First-principles data

1. TaAgAu in P4/nmm: r2SCAN Ta-site field-gradient asymmetry parameter 0.00, principal EFG component Vzz at the Ag site 1.17 ×10²¹ V/m², Ag-site field-gradient asymmetry parameter 0.00
2. Nb2IrGa3 in P6_3/mmc: r2SCAN magnitude of e²qQ/h at the Ga site 23.6 MHz, max. NQR freq. (Ga) 12.2 MHz
3. CeYbS3 in Cmcm: r2SCAN Ce 5d PDOS per atom integrated over occupied states 1.8, Ce 4f PDOS per atom integrated over occupied states 1.0, Yb 5d PDOS per atom integrated over occupied states 1.8, Yb 4f PDOS per atom integrated over occupied states 13.3, normalized first moment of the occupied Yb 4f projected density of states about EF -1.26 eV
4. PbSnTe2 in R3m, lead self-interstitial, in the growth that favours it most: r2SCAN+rVV10 with HSE06 band edges (remark: further charges may be stable) formation energy at the VBM for charge state 0 1.30 eV
5. KNaAsH in P3m1: vdW-DF2 CBM effective mass 0.17 mₑ
6. LiMgSn2Ta3WO16 in Cmm2: r2SCAN compression modulus 157 GPa
7. CaRh2SiP in I4mm: r2SCAN principal EFG component Vzz at the Si site 1.75 ×10²¹ V/m², Si-site field-gradient asymmetry parameter 0.00, principal EFG component Vzz at the P site 1.73 ×10²¹ V/m², P-site field-gradient asymmetry parameter 0.00
8. Pd4GeSi3 in Pm: r2SCAN lightness (L*) 76, redness (a*) 0.00, CIELAB b* (+ yellow, − blue) -2, C* 2
9. LaIrAl6 in P4/mmm: PET-MAD-S 1.6 (machine-learned potential) VRH shear modulus G 57.62 GPa, Young's modulus (Voigt–Reuss–Hill average) 143.6 GPa, elastic modulus C11 176.6 GPa, elastic modulus C12 39.95 GPa, elastic modulus C13 63.38 GPa, elastic modulus C33 160.8 GPa
10. Ba4SrFe3O12 in Im-3m: r2SCAN TC 430 K, magnetic transition temperature from mean-field theory (MFT) 620 K, paramagnetic Curie temperature θp 620 K, magnon bandwidth 163 meV
11. SiO2(001) [I-42d] grown on ZnAl2Se4(100): r2SCAN+rVV10 shortest distance across the interface 1.72 angstrom
12. InAl2F9 in P321: r2SCAN rms vibrational amplitude of indium in the c direction at 298 K 0.065 angstrom, square root of the mean-square displacement (MSD) of In along an axis normal to c at 298 K 0.078 angstrom, rms vibrational amplitude of aluminum in the c direction at 298 K 0.067 angstrom, square root of the mean-square displacement (MSD) of Al along an axis normal to c at 298 K 0.075 angstrom, rms vibrational amplitude of fluorine in the c direction at 298 K 0.105 angstrom, square root of the mean-square displacement (MSD) of F along an axis normal to c at 298 K 0.107 angstrom
13. CuAgB2Se4 in I-4, +1.5% biaxial strain in the (001) plane: r2SCAN volume per atom 18.2 Å^3/atom
14. BaMg2Sb2(0001) grown on Sb2Se3(100): r2SCAN+rVV10 work of separation 0.41 J m⁻², shortest distance across the interface 2.64 angstrom, interface dipole potential step ΔV -0.34 eV
15. Ca4CrN4 in P-1: r2SCAN energy offset ΔE to the next same-spin valence band 0.02 eV
16. Ni31Si12 in P321: rVV10 volume per atom 11.2 Å^3/atom [measured: volume 11.01 Å³/atom (diffraction)]
17. Ca2Pt2Cu in C2/c: r2SCAN average Bader volume of Ca 13.7 Å^3, average Bader volume of Pt 27.8 Å^3, average Bader volume of Cu 18.7 Å^3
18. Ba2Sr3Mg2 in Cmmm: r2SCAN volume per atom 48.6 Å^3/atom
19. Zr2ZnN in R-3m: PBEsol (remark: without LO-TO splitting) ω_max(Γ) 526 1/cm
20. In5I4Cl in I4: r2SCAN+rVV10 energy above the convex hull 53 meV/atom, cohesive energy 2.60 eV atom⁻¹, ρ 5.08 g/cm3, DFT+SOC formation energy -0.551 eV atom⁻¹
21. Rb3Ac2BiS6 in C2/m: r2SCAN+rVV10 principal EFG component Vzz at the Bi site -4.01 ×10²¹ V/m², Bi-site field-gradient asymmetry parameter 0.03, magnitude of e²qQ/h at the Bi site 40.9 MHz, max. NQR freq. (Bi) 6.82 MHz, principal EFG component Vzz at the Ac site 16.1 ×10²¹ V/m², Ac-site field-gradient asymmetry parameter 0.01
22. SrZrBi3 in Pbcm: r2SCAN+rVV10 heat of formation -0.60 eV atom⁻¹
23. Ti8In4BN3 in P-3m1: r2SCAN B 2p PDOS per atom integrated over occupied states 2.6, normalized first moment of the occupied B 2p projected density of states about EF -1.97 eV, N 2p PDOS per atom integrated over occupied states 4.1, normalized first moment of the occupied N 2p projected density of states about EF -5.68 eV
24. NaUBrCl4 in C2/m: r2SCAN+U principal EFG component Vzz at the Na site 0.49 ×10²¹ V/m², Na-site field-gradient asymmetry parameter 0.39, magnitude of e²qQ/h at the Na site 1.24 MHz, max. NQR freq. (Na) 0.633 MHz, principal EFG component Vzz at the Br site -14.0 ×10²¹ V/m², Br-site field-gradient asymmetry parameter 0.29
25. CoGe(BO3)2 in R-3: r2SCAN+U and HSE06 static εr 8.6
26. Nb2S3 in P2_1/m: r2SCAN compression modulus 88 GPa
27. SrLaAgSi3 in Fmmm: r2SCAN ħω_p 2.58 eV, root mean square (RMS) electron velocity on the Fermi surface 3.57 ×10⁵ m/s, bulk resistivity × electron mean free path 28.0 ×10⁻¹⁶ Ω m², minimum plasma frequency 2.01 eV, max. plasma freq. 3.15 eV, product of resistivity and electron mean free path along the most favourable axis 19.1 ×10⁻¹⁶ Ω m²
28. CuZn3InS5 in P1, holes: HSE06 + SOC Seebeck coefficient (1e+18 cm⁻³ doping, 900 K) 727 uV/K, Seebeck coefficient (1e+19 cm⁻³ doping, 900 K) 529 uV/K, Seebeck coefficient (1e+20 cm⁻³ doping, 900 K) 333 uV/K, Seebeck coefficient (1e+21 cm⁻³ doping, 900 K) 150 uV/K
29. Li2VBr4 in Cmmm: r2SCAN + SOC magnetocrystalline anisotropy constant 0.0073 MJ/m³, magnetic anisotropy energy (MAE) 0.0075 meV per magnetic atom
30. CsBiN in C2/m: r2SCAN+rVV10 nearest-neighbour spacing d(N–N) 1.12 angstrom, nearest-neighbour Cs–N distance 3.17 angstrom, nearest-neighbour spacing d(Bi–Bi) 3.21 angstrom
31. PtP2S6 in C2, holes: HSE06 + SOC maximum PF/τ at 300 K with a Seebeck coefficient of at least 100 μV/K in magnitude 8.3 ×10¹⁰ W/(m K² s)
32. C3H3F3NNaO3S in Pnma, (100) surface, ending in HF over 2 F, from the bulk band edges: HSE06 surface EA -0.17 eV